First-principles data

compound; space group; case; observed; method; remark; result
La₂S₃; C2/c; -; La2S3 (phase not stated): band gap 2.8 eV; HSE06 hybrid DFT; -; theoretical energy gap 2.9 eV
Ra₂EuBiO₆; C2/m; -; -; r2SCAN meta-GGA; -; "convex hull distance ΔE_hull 0.0 meV/atom; energy of cohesion 4.86 eV per atom; density 8.98 g/cm3; ΔH_f (incl. SOC) -2.379 eV per atom"
Sc₃Zr₃RuBi₂; P6̄2m; -; -; r2SCAN meta-GGA; -; D(E_F) 0.85 per eV per atom
Sc6Tl2InS3; C2/m; -; -; r2SCAN meta-GGA; -; "density 5.869 g/cm3; mean nearest-neighbour distance 2.678 angstrom; cell parameter a 6.222 angstrom; b-axis lattice constant 10.78 angstrom; cell parameter along the c axis 7.785 angstrom; conventional unit cell angle β 105.4 deg"
stannite Cu₂ZnSiS₄; I4̄2m; -; Cu2ZnSiS4 (Pmn21): volume 18.26 Å³/atom (296 K, diffraction); HSE06 hybrid DFT; -; V/N 18 Å3/atom
SiO₂; I4̄2d; +2% uniaxial strain parallel to [110]; unstrained SiO2 (P3221): volume 12.57 Å³/atom (diffraction); r2SCAN+D3(BJ); -; V/N 15 Å3/atom
Au₅Ga₂Sn₂; C2/m; -; -; r2SCAN meta-GGA; -; density of states at the Fermi energy including spin-orbit interaction 0.40 per eV per atom
wurtzite ZnO; -; (Ag_Zn–N_O) defect complex; -; r2SCAN meta-GGA; the host may rearrange around N_O(+3); complex binding energy (Ag_Zn (q = 0) + N_O (q = +3) -> (Ag_Zn-N_O) (q = +3), positive = bound) 1.65 eV